First-principles data

According to r2SCAN meta-GGA, α-Ti ((0001) biaxial strain, ε = -0.8%) has a volume of 17.1 Å³/atom. Measurements on unstrained Ti (P63/mmc) find a volume of 17.64 Å³/atom (diffraction). According to r²SCAN+rVV10, the sodium calcium scandium sulfide Na2CaSc2S5 (R3m) (remark: the crystal is unstable) has an energy to give off solid S of 3.48 eV per S atom. According to DFT-LDA, cubic Mg2Ge has a volume of 20.7 Å³/atom. At the r2SCAN meta-GGA level, RuSiS (P21/c) shows a volume of 15.1 Å³/atom. At the r2SCAN meta-GGA level, LaSeS (C2/m) shows a volume of 28.0 Å³/atom. At the PW91 level, LiBO2 (I-42d) ((001) biaxial strain, ε = +1.5%) shows an energy relative to the unstrained cell of 2.057 meV/atom and a mean in-plane stress, positive in tension of 3.267 GPa. According to HSE06 hybrid DFT, the cesium mercury chloride Cs3Hg2Cl7 (Amm2) has a theoretical least direct gap of 3.87 eV, a density of 4.34 g/cm³ and an energy above competing phases of 33 meV/atom. At the r²SCAN+U level, CrLiGeO4 (Pmc2_1) shows a lead of parallel spins over the best other order of -34 meV per magnetic atom. At the r²SCAN+rVV10 level, NbMg3ON3 (Pm-3m) shows a density of 4.71 g/cm³, an energy above competing phases of 62 meV/atom and a cohesive energy of 5.34 eV/atom. According to r2SCAN meta-GGA, vacancy-ordered double perovskite HfCs2Br6 (Fm-3m) has a net magnetic moment of 0.00 μB/atom. At the r²SCAN+rVV10 level, the potassium copper bromide KCuBr3 (P2_1/c) shows a volume of 27.3 Å³/atom. At the r²SCAN+U level, the yttrium manganese iron oxide Y2MnFeO6 (P2_1/c) shows a spin polarisation of a current along its best direction of 0.0 %, a largest altermagnetic splitting of 0.00 eV, a mean altermagnetic splitting of 0.000 eV and a lead of the best altermagnetic order over the best other of -16.2 meV per magnetic atom. According to r²SCAN+U, CrRbICl2 (Pc) has a density of 3.61 g/cm³ and an energy above competing phases of 63 meV/atom. According to PBE+D3(BJ), berndtite (SnS2) (P-3m1) ((0001) biaxial strain, ε = +0.8%) has a lattice constant a of 3.697 Å, a lattice constant c of 5.741 Å, a density of 4.467 g/cm³, a mean distance to the nearest neighbour of 2.591 Å, a shortest distance from S to its first shell of neighbours of 2.591 Å and a longest distance from S to its first shell of neighbours of 2.591 Å. As measured, unstrained SnS2 (1T layered, P-3m1) has a = 3.65, c = 5.9 Å. As measured, unstrained SnS2 (berndtite, P-3m1) has a density of 4.5 g/cm³ (synthetic). At the DFT (PBE) level, Fe2O3 (C2/m) shows a largest atomic moment of 3.34 μB, a magnetisation of 0.00 T and a lead of parallel spins over the best other order of -357 meV per magnetic atom. In the lab, Fe2O3 (α, corundum, R-3c) shows an ordered moment of 5 μB (for Fe, approximate, neutron diffraction). In the lab, Fe2O3 (γ, Fd-3m) shows a saturation magnetisation of 0.5 T (powder, acicular recording particles, rounded value). At the DFT (PBEsol) level, rock-salt HfC (Fm-3m) (remark: without LO-TO splitting) shows a highest zone-center phonon frequency of 450 cm-1.